Calculated properties

| Compound | Space group | System | expt. | Theory | Computed Eg [eV] |
|---|---|---|---|---|---|
| Zr₃₃Te₃₁ | Cm | treated as non-magnetic | - | r²SCAN | 0.00 |
| Sr₂ZnSn₂OS₆ | P-42₁m | structure from r2SCAN relaxation | band gap = 3.52 eV | r2SCAN0 | 4.09 |
| YCO | C2/m | - | - | r²SCAN | 3.44 |
| ZrSe₂ (zirconium diselenide) | R-3m | isolated sheet, 3-layer stack | ZrSe2 (P-3m1): band gap = 1.1 eV (film, doped, 1 layer, 300 K, ARPES) | N12-SX | 1.06 |
| ordered Mg₀.₅Zn₀.₅Se₀.₅S₀.₅ | R3m | - | - | GW (G₀W₀@r2SCAN) | 3.61 |
| MoSe₁.₇₇₁S₀.₂₂₉ | R3m | random solid solution | - | HSE06 | 1.42 |
| CdZnS2 | P-4m2 | at 1.5 GPa | - | optPBE-vdW | 1.38 |
| LiCaCeCl₆ | P-31c | - | - | r2SCAN+U | 2.14 |
| AgCu₂PS₄ | Pmn2₁ | - | - | vdW-DF-cx | 1.14 |
| ScPuBr₅ | P2₁/m | - | - | r2SCAN+rVV10 | 0.14 |
| MgAl₂S₄ (magnesium thioaluminate) | Cmcm | - | MgAl2S4 (Pnma): band gap = 4.33 eV (single crystal, 13 K, optical absorption) | HSE06 | 4.08 |
| Ga₈TiGe₃Br₃₂ | C2/m | - | - | HSE06 | 1.87 |
| InBr₂Cl | C2 | - | - | HSE06 | 3.86 |
| MnHf₅N₆ | C2/m | - | - | r²SCAN | 0.00 |
| ZrI2 | P63/mmc | - | ZrI2 (α (β-MoTe2 type), P21/m): band gap = 0.1 eV (approximate, electrical) | HSEsol | 0.78 |
| BeSnN₂ | Pna2₁ | - | - | HSE06 | 2.56 |
| K₂CuVS₄ | Fddd | - | - | HSE06 | 2.30 |
| BaPtZn₂ | R-3m | - | - | r²SCAN | 0.00 |
| C₇H₇Cl₅Ru | P-1 | - | - | HSE06 | 3.57 |
| Tl₂KGaF₆ | Fm-3m | - | - | PBEsol | 4.43 |
| Ni₃HgAlGa | Pmmm | 2/2 superlattice | - | PBEsol | 0.00 |
| Si₆AsH₃ | Cmc2₁ | - | - | HSEsol | 1.53 |
| Cd₂SnS₄ | I-4 | - | - | HSE06+D3 | 2.46 |
| Ag₄Cd | Immm | - | - | HSE06 | 0.00 |